Experimental results

When HoB6 (CaB6 type, Pm-3m, 7 atoms per cell) is measured, the volume of the conventional unit cell is 68.47 Å³. Researchers measured Sn (white tin, tetragonal, I41/amd, 4 atoms per cell) and found that its volume of the conventional unit cell is 108.2 Å³. When Cs3Cr2I9 (P63/mmc, Z = 2, diffraction) is measured, the volume of the conventional unit cell is 1129 Å³. Researchers measured GaSb (zincblende, F-43m, Z = 4, 293 K) and found that its volume of the conventional unit cell is 229.2 Å³. Researchers measured MgB2 (P6/mmm, 3 atoms per cell, 300 K, powder X-ray diffraction) and found that its volume of the conventional unit cell is 28.97 Å³. Researchers measured K2ZnP2O7 (P42/mnm, Z = 4, diffraction) and found that its volume of the conventional unit cell is 699.1 Å³. Researchers measured ScRu4B4 (LuRu4B4 type, I41/acd, Z = 8) and found that its volume of the conventional unit cell is 803.8 Å³. Researchers measured RbSb (P212121, Z = 8) and found that its volume of the conventional unit cell is 674.7 Å³. When ReSi (P213, 8 atoms per cell, diffraction) is measured, the volume of the conventional unit cell is 108.9 Å³. Researchers measured CoAl2O4 (spinel, Fd-3m, Z = 8, 300 K, powder XRD) and found that its volume of the conventional unit cell is 531.7 Å³. Researchers measured CuTi2 (tetragonal, I4/mmm, Z = 2) and found that its volume of the conventional unit cell is 93.6 Å³. When KNbO3 (tetragonal perovskite, P4mm, Z = 1) is measured, the volume of the conventional unit cell is 65.09 Å³. Researchers measured ErH9C5N2O8 (C2221, 100 atoms per cell, 296 K, diffraction) and found that its volume of the conventional unit cell is 1030 Å³. When LuRh2 (C15 Cu2Mg type, Fd-3m, 24 atoms per cell) is measured, the volume of the conventional unit cell is 407.2 Å³. Researchers measured BaC2N2O2 (P-1, Z = 4, 293 K, diffraction) and found that its volume of the conventional unit cell is 383.5 Å³. When Cr23C6 (Cr23C6 type, Fm-3m, Z = 4) is measured, the volume of the conventional unit cell is 1210 Å³. When Pb5SO8 (P21/c, Z = 4, diffraction) is measured, the volume of the conventional unit cell is 981.3 Å³. When Ti (β, Im-3m, 2 atoms per cell) is measured, the volume of the conventional unit cell is 36.17 Å³. Researchers measured YbPt3 (Pm-3m, Z = 1, diffraction) and found that its volume of the conventional unit cell is 66.21 Å³. When Al (Fm-3m, 4 atoms per cell, 0 K) is measured, the volume of the conventional unit cell is 65.45 Å³. Researchers measured Cs2CuCl4 (orthorhombic, Pnma, 28 atoms per cell, single crystal, 0.3 K, Pnma setting, diffraction) and found that its volume of the conventional unit cell is 885 Å³. When USi2Pd2 (I4/mmm, Z = 2, diffraction) is measured, the volume of the conventional unit cell is 176.7 Å³. Researchers measured Na2GeTeO6 (P-31c, 20 atoms per cell, diffraction) and found that its volume of the conventional unit cell is 239.1 Å³. When KAgC2S2N2 (Pbca, 64 atoms per cell, 293 K, diffraction) is measured, the volume of the conventional unit cell is 1311 Å³.